First-principles data

At the DFT (r2SCAN) level, iron gallium germanide (Fe6GaGe) (P4/mmm) (remark: without LO-TO splitting) shows an ω_max(Γ) of 307 1/cm.

According to HSE06+D3, YPSe4 (P-1) (under 1 GPa pressure) (remark: without LO-TO splitting) has an ω_max(Γ) of 491 1/cm.

According to DFT (r2SCAN), aluminum phosphide (AlP) (P4_2/mnm) (remark: without LO-TO splitting) has an ω_max(Γ) of 467 1/cm.

At the DFT (PBEsol) level, calcium gold phosphide (CaAuP) (P6_3/mmc) (remark: without LO-TO splitting) shows an ω_max(Γ) of 256 1/cm.

At the N12 level, Ba3Se2Te (P-3m1) (remark: without LO-TO splitting) shows an ω_max(Γ) of 145 1/cm.

At the DFT (r2SCAN) level, KGd(SeO4)2 (P-3m1) (remark: has imaginary modes; without LO-TO splitting) shows an ω_max(Γ) of 976 1/cm.

According to r²SCAN+U, LuMn2O5 (Pbam) (remark: without LO-TO splitting) has an ω_max(Γ) of 719 1/cm.

At the DFT (r2SCAN) level, celestine (SrSO4) (remark: has imaginary modes; without LO-TO splitting) shows an ω_max(Γ) of 1245 1/cm. Measurements on it find a highest zone-centre phonon of 1190 cm⁻¹ (295 K, Raman spectroscopy).

At the r²SCAN+rVV10 level, Ge8Te7Se (R3m) (remark: without LO-TO splitting) shows an ω_max(Γ) of 192 1/cm.

At the SevenNet-l3i5 (machine-learned potential) level, Ba2AsVN4 (P4mm) (remark: without LO-TO splitting) shows an ω_max(Γ) of 760 1/cm.

At the DFT (PBEsol) level, intermetallic BaMg2Cu2 (I4/mmm) (cell parameters taken from CaMg2Cu2) (remark: without LO-TO splitting) shows an ω_max(Γ) of 302 1/cm.

According to PET-OMat-S (machine-learned potential), intermetallic Pt9Al2Ga (P-3m1) (remark: without LO-TO splitting) has an ω_max(Γ) of 238 1/cm.

At the PET-OMAD-S (machine-learned potential) level, Cu2ZnGeS4 (P-42m) (remark: without LO-TO splitting) shows an ω_max(Γ) of 343 1/cm.

At the DFT (r2SCAN) level, strontium aluminum hydride (SrAl2H2) (P-3m1) (remark: without LO-TO splitting) shows an ω_max(Γ) of 1471 1/cm.

According to DFT (PBEsol), lutetium scandium gold oxide (LuScAu2O6) (P2/m) (+4.5% (100) biaxial strain, out-of-plane dimension fixed) (remark: without LO-TO splitting) has an ω_max(Γ) of 684 1/cm.

According to MEAM (force field), L10 CoPt (P4/mmm) (+2.4% uniaxial strain along [110]) (remark: without LO-TO splitting) has an ω_max(Γ) of 222 1/cm.